Calculated properties

DFT-PBEsol run on Ba₄Sb₂S (space group I4/mmm) finished: volume per atom = 42 Å^3/atom
MS-PBEl run on BaCaN4 (space group C2) finished: volume per atom = 16 Å^3/atom
DFT (r2SCAN) run on ThNi (space group Pnma) finished: volume per atom = 21 Å^3/atom [lab value: volume 21.84 Å³/atom (diffraction)]
DFT (r2SCAN) run on Zr5Fe4Co (space group P4/mmm) finished: volume per atom = 16 Å^3/atom